crystal & space group & case & functional & computed band-gap energy [eV] & expt. \\
\hline
Sr$_{6}$CSeCl$_{6}$ & P4/mmm & cell parameters taken from Sr$_{6}$CTeCl$_{6}$ & r²SCAN0 & 0.96 & - \\
Zr2TaNb5O12 & P1 & - & DD-RSH-CAM & 2.34 & - \\
manganese silicon nitride & Pna2$_{1}$ & - & HSE06 & 3.87 & band gap = 3.5 eV (powder, diffuse reflectance) \\
Ti$_{3}$Pd$_{5}$ & P4/mmm & uniaxial strain ∥ [100]: -2.4% & WC & 0.00 & - \\
hexagonal diamond Si & P63/mmc & -2.4% biaxial strain in the (11-20) plane & HSEsol & 0.30 & unstrained Si (4H, P63/mmc): optical gap = 1.2 eV (single crystal) \\
NbVTa$_{2}$ & Fm$\bar{3}$m & cell parameters taken from NbVMo$_{2}$ & HSE06 & 0.00 & - \\
BaAg$_{2}$CuF$_{8}$ & I$\bar{4}$ & at a pressure of 15 GPa & vdW-DF-C09 & 0.00 & - \\
SrCdMnF6 & P42nm & - & HSE06 & 3.96 & - \\
Mg3In2Sn3 & Immm & - & r²SCAN & 0.00 & - \\
C4H14Cl4N2Sn & P21/c & - & HSE06 & 5.05 & - \\
monoclinic hafnium oxide & P2$_{1}$/c & -2.25% equibiaxial strain in (001) & HSE06@PBE & 5.94 & unstrained HfO2 (monoclinic, P21/c): band gap = 5.7 eV \\
(1 0 0)-oriented cupric oxide surface & I4/m & d$_{slab}$ = 3.4 Å & HSE06 & 0.00 & - \\
NaCdP & P-6m2 & - & GGA-PBEsol & 0.00 & - \\
SrAgSCl & R$\bar{3}$m & - & HSE06 & 2.82 & - \\
Tl$_{2}$UPuO$_{6}$ & Fm$\bar{3}$m & - & HSE06 & 2.60 & - \\
SrZr$_{2}$O$_{5}$ & Pnma & - & DD-r²SCANH with spin-orbit coupling & 6.84 & - \\
Mg3Hg2Te5 & R3m & - & TASK & 1.15 & - \\
LaSb$_{3}$S$_{6}$ & P2$_{1}$/m & - & DD-r²SCANH with spin-orbit coupling & 1.79 & - \\
Na$_{2}$UO$_{2}$(BO$_{3}$) & Cmcm & - & r²SCAN+U & 2.11 & - \\
Zr$_{3}$ReAl$_{3}$Si$_{2}$ & P$\bar{6}$2m & uniaxial strain ∥ [0001]: +3% & HSE06 & 0.00 & - \\
LuAuTe₂ & R3̄m & - & LDA & 0.68 & - \\
C$_{8}$H$_{16}$HgN$_{6}$S$_{2}$ & C2/c & - & HSE06 & 4.78 & - \\
Ca$_{2}$Zn$_{2}$OSe$_{2}$F$_{2}$ & I4/mmm & - & sX-LDA & 3.49 & - \\
chalcopyrite BeSiP$_{2}$ & - & - & HSE06 & 1.87 & - \\
In$_{2}$NiCu & P4/mmm & cell parameters taken from Mg$_{2}$NiCu & r²SCAN+rVV10 & 0.00 & - \\
eta2-AlCu & C2/m & - & BLYP & 0.00 & band gap = 0 eV (metallic, no gap) \\
calcium hydroxide-II & - & - & HSE06 & 6.30 & - \\
uranium & Cmcm & - & HSE06 & 0.00 & band gap = 0 eV (a metal, no gap) \\
Co$_{6}$InAs$_{4}$ & P$\bar{6}$m2 & - & r²SCAN & 0.00 & - \\
SrAuF$_{6}$ & P$\bar{1}$ & - & HSE06 & 2.58 & - \\
V$_{3}$B$_{4}$ & Immm & uniaxial strain ∥ [001]: +3% & EV93 & 0.00 & - \\
CsHf2Br9 & P2/c & - & r²SCAN+rVV10 & 3.38 & - \\